DFT results

| crystal | symmetry | case | lab value | method | remark | result |
|---|---|---|---|---|---|---|
| H in a dilute Rh–Ir alloy (8 ppm Ir) subjected to +1.2 GPa at 135 °C | - | - | - | LDA | positive pressure is hydrostatic tension | migration barrier 0.549 eV; binding energy Eb of the trap site -0.00780 eV; log10 of the apparent diffusivity in m²/s -13.10; log10 of the apparent solubility (Sieverts' constant) in mol/m³/Pa^0.5 0.387 |
| triclinic Ag₂TiF₈ | P1̄ | - | - | r²SCAN+U | - | maximum on-site magnetic moment 0.50 Bohr magnetons; saturation magnetisation μ_0M_s 0.00 T; energy by which FM order is favored over the best competing order -23.6 meV per magnetic atom |
| rock-salt strontium sulfide | - | at a pressure of 8 GPa | SrS (Fm-3m) at ambient pressure: volume 27.14 Å³/atom (diffraction) | PET-OMat-S (machine-learned potential) | - | volume per atom 25 Å^3/atom |
| rhombohedral AlBNAs | R3m | -3% strain along the [0001] axis, no transverse cell relaxation | - | PET-OMAD-S+D3(BJ) (machine-learned potential) | - | E(ε) − E(0) 11.53 meV/atom; uniaxial stress (tension positive) -10.44 GPa |
| tetragonal Rb₂TlInSe₄ | I4̄2m | - | - | r²SCAN+rVV10 | - | volume per atom 30 Å^3/atom |
| tetragonal CsMoF₃ | P4/mmm | - | - | r²SCAN+U | - | density ρ 4.95 g/cm^3; formation energy ΔEcp relative to the most competing phases 254 meV/atom |
| Al4N2PAs | Pm | - | - | PBEsol | - | avg. NN distance (Al) 1.979 angstrom |
| Cr3Si-type trimolybdenum silicide | - | - | - | PBEsol | - | lowest zone-center optical phonon frequency (negative if imaginary) 146.3 cm⁻¹; dimensionless electron–phonon coupling λel-ph 0.408; 300 K electron mean free path 7.636 nm |
| cubic CaAcTl₂ | Fm3̄m | - | - | anisotropic Eliashberg theory in PBEsol | - | anisotropic Eliashberg Tc 2.2 K |
| tetragonal HfRe₂O₉ | P4̄m2 | - | - | HSE06 | - | calculated band-gap energy 3.8 eV |
| cubic Cs₂CuScI₆ | Fm3̄m | - | - | r²SCAN+rVV10 | - | volume per atom 38 Å^3/atom |
| zinc-blende ZnO | - | at a pressure of 5 GPa | ZnO (zinc blende, F-43m) at ambient pressure: band gap 3.27 eV | GW (G0W0@PBEsol) | - | calculated band-gap energy 1.9 eV |
| tetragonal FeSbO₄ (iron antimonate) | I4₁md | - | - | r2SCAN | - | calculated minimum direct energy gap 1.55 eV |
| trigonal Ce₂N₂Se | P3̄m1 | temperature: 300 | - | Boltzmann equation in PET-OMat, on a structure that the potential relaxed and DFT didn't | - | average κL at 300 K (MLIP, BTE) 10.70 W/(m·K); largest principal value of the lattice thermal conductivity tensor at 300 K (machine learning interatomic potential, phonon BTE) 12.18 W/(m·K); lattice contribution to the thermal conductivity at 300 K, minimized over direction (Boltzmann equation, ML interatomic potential) 7.73 W/(m·K); κL anisotropy (max/min) at 300 K from the phonon BTE with an ML potential 1.58; directionally averaged lattice thermal conductivity κL of the isotopically pure crystal at 300 K from the phonon BTE with an ML potential 10.99 W/(m·K); phonon ⟨Γ/ω⟩ at 300 K (MLIP, BTE) 1.5 % |
| cubic CsKPb₂F₆ | Fm3̄m | - | - | r2SCAN | - | formation enthalpy -2.6 eV/atom |
| rock-salt CaTe | Fm-3m | at 1.5 GPa | CaTe (Fm-3m) at ambient pressure: optical gap 4.1 eV | HSE06@PBE | - | calculated band-gap energy 2.2 eV |
| MnP-type FeAs | Pnma | +2.4% biaxial strain in the (010) plane, other dimensions held | - | LDA | doubtful | density of states N(E) averaged over approximately EF ± 0.2 eV 0.408 states/eV per atom |
| tetragonal CuCl (copper(I) chloride) | I4₁/a | - | CuCl (F-43m): density 4.19 g/cm³, cohesive energy 143 kcal/mol (four-coordinate structure) | r2SCAN | - | density ρ 4.09 g/cm^3; cohesive energy Ec 3.14 eV/atom |
| cubic Fe₂MoGa | Fm3̄m | double counting: fixed, kelvin: 600 | - | PBEsol+DMFT at 600 K with a fixed double counting, paramagnetic | - | PM-state E_gap (DMFT) 0.0 eV; mass renormalisation factor within DMFT 2.4; γ_DMFT per f.u. 31.6 mJ/(mol K²); largest long-lived local moment of the paramagnet along a single axis from dynamical mean-field theory 0.8 Bohr magnetons; largest DMFT instantaneous local moment m_inst along the spin quantisation axis 1.93 Bohr magnetons |
| LiMnIO6 | R3 | - | - | r²SCAN+U | - | electron density-of-states effective mass 5.58 m₀; closest approach in energy of the next band to the lowest conduction band in the vicinity of the CBM 0.53 eV; effective electron mass mn* in the direction of lowest mass 2.12 m₀; maximum directional electron effective mass 3.41 m₀; energy separation to the next conduction band at the CBM 1.03 eV; valence-band DOS effective mass 10.12 m₀ |
| tetragonal ordered Sc₀.₅Al₀.₅N | P4̄m2 | - | - | PBE | - | formation enthalpy -1.4 eV/atom |
| ZnBe2N2 | I4/mmm | - | - | PBEsol | - | formation enthalpy -0.7 eV/atom |
| trigonal TaSeS | P3m1 | - | - | r²SCAN, for the best-conducting or the mean polarisation | - | energy of the lowest-lying plasmon mode for the most conducting or the mean polarization 21.58 eV |
| CaZnPCl | P63mc | - | - | r²SCAN+rVV10 | - | density ρ 3.21 g/cm^3; formation energy ΔEcp relative to the most competing phases 106 meV/atom; cohesive energy Ec 3.66 eV/atom |